Simulation summary

compound, space group, functional, result, lab value
ZrNbTe4, C2/m, r2SCAN+D3(BJ), lattice constant a 15.06 Å; lattice constant b 3.817 Å; lattice constant c 6.620 Å; density 6.740 g/cm³; mean distance to the nearest neighbour 2.832 Å; β of the conventional cell 116.0 °, -
tetragonal zircon bismuth vanadate, I41/amd, optB88-vdW, lattice constant a 7.343 Å; lattice constant c 6.485 Å, "a = 7.305, c = 6.463 Å (300 K, synchrotron powder XRD)"